Computed values

| formula | symmetry | system | observed | method | remark | result |
|---|---|---|---|---|---|---|
| α-CsCl | Pm-3m | - | Poisson's ratio = 0.27, longitudinal speed of sound = 2.82 km/s (CsCl type, 286 K, Hill average from single-crystal constants, ultrasonic pulse), transverse speed of sound = 1.576 km/s (CsCl type, 293 K, Hill average from single-crystal constants, ultrasonic pulse), Debye temperature = 166 K | PBE | - | Poisson's ratio (Hill average) 0.280; longitudinal speed of sound in a polycrystal 2.546 km/s; transverse speed of sound in a polycrystal 1.408 km/s; elastic Debye temperature 140.1 K |
| rubidium iron telluride RbFeTe2 | I4/mcm, #140 | - | - | PBE | - | energy of formation -0.37 eV/atom |
| Fe5Co4Ga | P63/mmc | - | - | r2SCAN | - | volume 12.1 Å³/atom |
| InLiBr2I2 | P2/m, #10 | 2D slab, 1-layer | - | PBE+D3(BJ) | - | cleavage energy 0.22 J/m2 |
| lithium beryllium chloride LiBeCl3 | C2, #5 | - | - | r2SCAN | - | bulk modulus 15 GPa |
| 9R perovskite barium metasilicate | - | - | - | r2SCAN | - | electronic permittivity by r2SCAN 3.66 |
| ordered HfNCl0.5Br0.5 | R3m, #160 | 2D slab, 2-layer stack | - | LDA | - | cleavage energy 0.21 J/m2 |
| β-Cu2BaS2 | - | -3% equibiaxial strain in (001) | - | PBEsol | doubtful | strain normal to the (001) plane 2.870 % |
| Ga7As5Se2Br2 | Imm2, #44 | - | - | r²SCAN+rVV10 | - | energy of formation -0.58 eV/atom |
| InRbBr2F2 | P4/mmm, #123 | - | - | a learned potential, on slabs that it relaxed and DFT didn't | - | mean surface energy of the equilibrium shape, from slabs that a learned potential relaxed and DFT didn't 0.26 J/m²; share of the equilibrium shape on its main form of face, from slabs that a learned potential relaxed and DFT didn't 35 %; flatness of the equilibrium shape, from slabs that a learned potential relaxed and DFT didn't 1.17; elongation of the equilibrium shape, from slabs that a learned potential relaxed and DFT didn't 1; sphericity of the equilibrium shape, from slabs that a learned potential relaxed and DFT didn't 0.89 |
| strontium magnesium antimonide SrMg2Sb2 | P-3m1, #164 | - | - | PBEsol | without LO-TO splitting | top optical phonon 238 cm-1 |
| Hf2GeO6 | P-3m1, #164 | - | - | PBEsol | - | mean electronic relative permittivity 5.860; long-wavelength refractive index (mean over directions) 2.421; birefringence (extraordinary less ordinary index) -0.054 |
| CsP2O4N | Cm, #8 | - | - | r2SCAN | - | energy of formation -2.00 eV/atom |
| palladium platinum sulfide PdPt3S4 | P4_2/m, #84 | - | - | r2SCAN | - | energy of formation -0.50 eV/atom |
| Sc-Zn compound ScZn3 | P6_3/mmc, #194 | - | - | derived from the RPA on formation and cohesion (on PBEsol's orbitals) | - | formation energy of a compound per Zn atom by the RPA -0.42 eV |
| BaPdO2 | P4/mmm | - | - | r2SCAN | - | density 7.20 g/cm³; cohesive energy 4.71 eV/atom; states at Fermi level 0.382 per eV per atom |
| lithium titanium oxide Li3Ti4O9 | Cm, #8 | - | - | HSE06 | - | calculated band gap 0.00 eV |
| zinc tin phosphide | I-42d, #122 | at the lattice parameters of ZnSnAs2 | unstrained ZnSnP2 (chalcopyrite, I-42d): Debye temperature = 352 K | PBEsol | - | elastic constant C33 77.05 GPa; elastic constant C44 43.93 GPa; Poisson's ratio (Hill average) 0.158; longitudinal speed of sound in a polycrystal 4.649 km/s; transverse speed of sound in a polycrystal 2.962 km/s; elastic Debye temperature 331.1 K |
| WC-type niobium mononitride | P-6m2, #187 | - | - | LDA (VWN) | - | density of states within about 0.2 eV of the Fermi level 0.123 states/eV per atom |
| thallium metal | P6_3/mmc, #194 | pressurized to 2 GPa | - | PBEsol | - | lowest optical phonon at the zone centre (negative if imaginary) 34.93 cm⁻¹ |
| rock-salt titanium mononitride | Fm-3m, #225 | pressurized to 3 GPa | TiN (Fm-3m) at ambient pressure: volume = 9.49 Å³/atom (diffraction) | PET-MAD-S 1.6 (machine-learned potential) | - | volume 9.4 Å³/atom |
| sodium palladium bismuth antimonide Na8PdBi7Sb2 | P4/mmm, #123 | - | - | r²SCAN+rVV10 | - | density 6.94 g/cm³; energy above competing phases 41 meV/atom; cohesive energy 2.41 eV/atom; states at Fermi level 0.39 per eV per atom |
| ordered Mg0.25Zn1.75CO4 | Pm, #6 | - | - | r2SCAN | - | net moment 0.00 μB/atom |
| lithium iron selenide LiFeSe2 | Pc, #7 | - | - | r2SCAN | - | calculated band gap 0.65 eV |